Calculated properties

When C13H14AgBF4N2S2 (No. 2) is calculated with r2SCAN+rVV10, the distance between the nearest carbon and hydrogen atoms is 1.08 Å, the distance between the nearest carbon and nitrogen atoms is 1.34 Å, the distance between the nearest boron and fluorine atoms is 1.40 Å, the distance between the nearest carbon and sulfur atoms is 1.74 Å and the distance between the nearest silver and nitrogen atoms is 2.15 Å.
When electrons in Sc2Se2S (C2/m) is calculated with r2SCAN + spin-orbit coupling (remark: The undoped crystal's own electrons and holes change the coefficient by 10 μV/K or more up to 10¹⁸ per cm³ at 900 K, and the second set's often at heavier doping and lower temperature too. Those values hang on the gap, and on giving electrons and holes the same relaxation time. r2SCAN usually makes a gap too narrow. HSE06 gives these bands a gap of 1.41 eV), the S (600 K, doping 1e+18 cm⁻³) is -614 uV/K, the S (600 K, doping 1e+19 cm⁻³) is -416 uV/K, the S (600 K, doping 1e+20 cm⁻³) is -225 uV/K and the S (600 K, doping 1e+21 cm⁻³) is -69 uV/K.
When DyTb2Tl3Se6 (No. 12) is calculated with r2SCAN+rVV10, the E_form is -1.61 eV/atom.
When a vacant O site (Va_{O}) in TaBa3NaO6 (No. 167) is calculated with r2SCAN with HSE06 band edges (remark: further charges may be stable), the E_ZPL (hole capture, initial charge +1) is 3.06 eV, the structural relaxation energy after a defect of charge +1 captures a hole is 0.83 eV, the mean phonon energy E_ph for capture of a hole by the +1 charge state is 48 meV, the Huang–Rhys factor (lower bound) for hole capture in the +1 charge state is 17.3, the classical hole capture barrier (q = +1) is 1.51 eV and the PL band maximum ħω_max for radiative capture of a VBM hole in charge state +1 is 2.24 eV.
When Al8Rh2Mn (No. 71) is calculated with r²SCAN, the mean Mn Bader volume is 18.0 Å3, the mean Rh Bader volume is 32.7 Å3 and the mean Al Bader volume is 9.9 Å3.
We ran PET-OMat-S (machine-learned potential) on Y6Ni2Li3CuAl6 (P-6) and found that its transverse sound velocity v_t of the polycrystalline aggregate is 2.663 km s⁻¹ and its Debye temperature derived from elastic moduli is 326.6 K.
When Bi3Th5 (No. 193) is calculated with r2SCAN+rVV10, the Bi 6p orbital occupancy per atom is 3.3 and the DOS-weighted average of E − E_F over occupied Bi 6p states is -3.20 eV.
We ran r2SCAN+rVV10 on CeLa3Na4S8 (No. 166) and found that its r.m.s. amplitude of thermal vibration of Na along the c-axis at T = 298 K is 0.126 Å, its rms thermal displacement of Na atoms normal to the c axis at 298 K is 0.147 Å, its r.m.s. amplitude of thermal vibration of La along the c-axis at T = 298 K is 0.110 Å, its rms thermal displacement of La atoms normal to the c axis at 298 K is 0.082 Å, its r.m.s. amplitude of thermal vibration of Ce along the c-axis at T = 298 K is 0.107 Å and its rms thermal displacement of Ce atoms normal to the c axis at 298 K is 0.082 Å.
We ran r²SCAN on AlYGe (No. 139) and found that its Y 4d orbital occupancy per atom is 2.3, its DOS-weighted average of E − E_F over occupied Y 4d states is -2.57 eV, its Al 3p orbital occupancy per atom is 2.0, its DOS-weighted average of E − E_F over occupied Al 3p states is -4.42 eV, its Ge 4s orbital occupancy per atom is 1.3 and its DOS-weighted average of E − E_F over occupied Ge 4s states is -8.86 eV.
When a (100)-oriented surface of RhTi2Si2 (No. 127) (film 9.1 angstroms in thickness) is calculated with DFT-LDA (remark: doubtful: it includes the strain energy of another functional's geometry), the E_surf is 2.61 J m⁻².
We ran r²SCAN on MgZr2In3 (Cmmm) (remark: metallic, and in good metals electrons carry most of the heat) and found that its bulk-to-shear modulus ratio is 1.62, its longitudinal elastic wave velocity (v_l) is 4.75 km s⁻¹, its transverse sound velocity is 2.76 km s⁻¹, its mean acoustic wave velocity is 3.07 km s⁻¹, its Debye temperature θ_D is 327 K and its theoretical minimum κ_L is 0.73 W/m-K.
We ran r²SCAN on Cu2PtSc3 (No. 164) and found that its calculated E_gap is 0.00 eV.
When Rh2IrO6 (P42/mnm) is calculated with r²SCAN, the Fermi-level density of states is 0.44 per eV per atom.
When Ga3InRh4Ca2 (No. 115) is calculated with r²SCAN, the plasma frequency is 3.62 eV, the rms band velocity at the Fermi level is 5.16 ×10⁵ m/s, the product of resistivity and mean free path is 20.2 ×10⁻¹⁶ Ω m², the ω_p,min is 2.73 eV, the largest principal plasma frequency is 3.98 eV and the ρλ along the most favorable axis is 16.9 ×10⁻¹⁶ Ω m².
We ran r²SCAN on Rh2RuSc4 (No. 166) and found that its Ru-site V_zz is 1.74 ×10²¹ V/m², its asymmetry parameter of the electric field gradient at Ru is 0.00, its absolute value of eQV_zz/h at the ruthenium nucleus is 19.3 MHz, its frequency of the uppermost Ru NQR line is 5.80 MHz, its Rh-site V_zz is 0.43 ×10²¹ V/m² and its asymmetry parameter of the electric field gradient at Rh is 0.00.
We ran HSE on a (110)-oriented surface of SnCrAgS4 (No. 74) (half a plane of Ag termination above S, from the bulk band edges) and found that its E_vac − E_VBM is 6.22 eV.
We ran r²SCAN on Y6C2S (No. 12) and found that its C-site V_zz is 0.46 ×10²¹ V/m², its asymmetry parameter of the electric field gradient at C is 0.54, its S-site V_zz is 1.43 ×10²¹ V/m², its asymmetry parameter of the electric field gradient at S is 0.23, its absolute value of eQV_zz/h at the sulfur nucleus is 2.40 MHz and its frequency of the uppermost S NQR line is 1.21 MHz.
When InGa4Al2As7 (R3m) (on the lattice of InGa4Al2P7) is calculated with PBE0+SOC, the calculated E_gap is 1.99 eV.
When C10H4N2S6 (P-1) is calculated with r2SCAN+rVV10, the VB1–VB2 splitting is 0.19 eV.
We ran r²SCAN on the 237Np Mössbauer spectrum of NpPu4O10 (I4/m) and found that its chemical isomer shift of neptunium with respect to NpAl2 is -6 mm/s.
We ran r²SCAN on Ag2PdMg3Y3 (No. 189) and found that its Y 4d contribution to N(E_F) in states per eV per Y atom is 1.68, its Pd 4d contribution to N(E_F) in states per eV per Pd atom is 0.21 and its Ag 4d contribution to N(E_F) in states per eV per Ag atom is 0.058.
We ran vdW-DF3-opt1 on anticotunnite Li2O (under biaxial strain of +2.4% in the (001) plane) and found that its calculated E_gap is 5.55 eV. Experimentally, unstrained Li2O (Fm-3m) has a band gap of 8.0 eV.
We ran r²SCAN on GaRh2Y2 (No. 15) and found that its plasma frequency is 2.42 eV, its rms band velocity at the Fermi level is 3.24 ×10⁵ m/s, its product of resistivity and mean free path is 29.7 ×10⁻¹⁶ Ω m², its ω_p,min is 1.71 eV, its largest principal plasma frequency is 3.03 eV and its ρλ along the most favorable axis is 20.0 ×10⁻¹⁶ Ω m².
We ran r2SCAN+rVV10 on Pbcn Mo2C(010) on Pnnm FeSe2(010) (remark: this method failed a lab check: work of separation) and found that its work of separation is 2.62 J m⁻².
We ran r²SCAN on Ti6Sn5 (P63/mmc) and found that its ε″ (interband, 3 eV) is 15 and its ε″ (interband, 5 eV) is 14.
When In2Sc2AlN5 (No. 44) is calculated with r²SCAN, the V/N is 11.3 Å^3/atom.
When VAgOF4 (No. 14) is calculated with r²SCAN, the static ε_r is 8.2.
When AgOCN (No. 11) is calculated with r2SCAN+rVV10, the absolute value of eQV_zz/h at the oxygen nucleus is 5.39 MHz, the frequency of the uppermost O NQR line is 1.60 MHz, the N-site V_zz is -1.95 ×10²¹ V/m², the asymmetry parameter of the electric field gradient at N is 1, the absolute value of eQV_zz/h at the nitrogen nucleus is 0.963 MHz and the frequency of the uppermost N NQR line is 0.963 MHz.
When Al2InCo3 (No. 123) is calculated with r²SCAN, the E_form is -0.25 eV/atom.
We ran r²SCAN on diaspore (AlO2H) and found that its E_form is -2.50 eV/atom. In the lab, it shows a formation enthalpy of -1000 kJ/mol (α, orthorhombic, 298.15 K).
When holes in KAl(BH4)4 (Fddd) is calculated with HSE06 + spin-orbit coupling, the peak relaxation-time-normalized power factor at 300 K is 11 ×10¹⁰ W/(m K² s), the peak relaxation-time-normalized power factor at 600 K is 17 ×10¹⁰ W/(m K² s) and the peak relaxation-time-normalized power factor at 900 K is 19 ×10¹⁰ W/(m K² s).
We ran r²SCAN on a (1-10)-oriented surface of SnTiF6 (No. 1) and found that its E_surf is 0.26 J m⁻².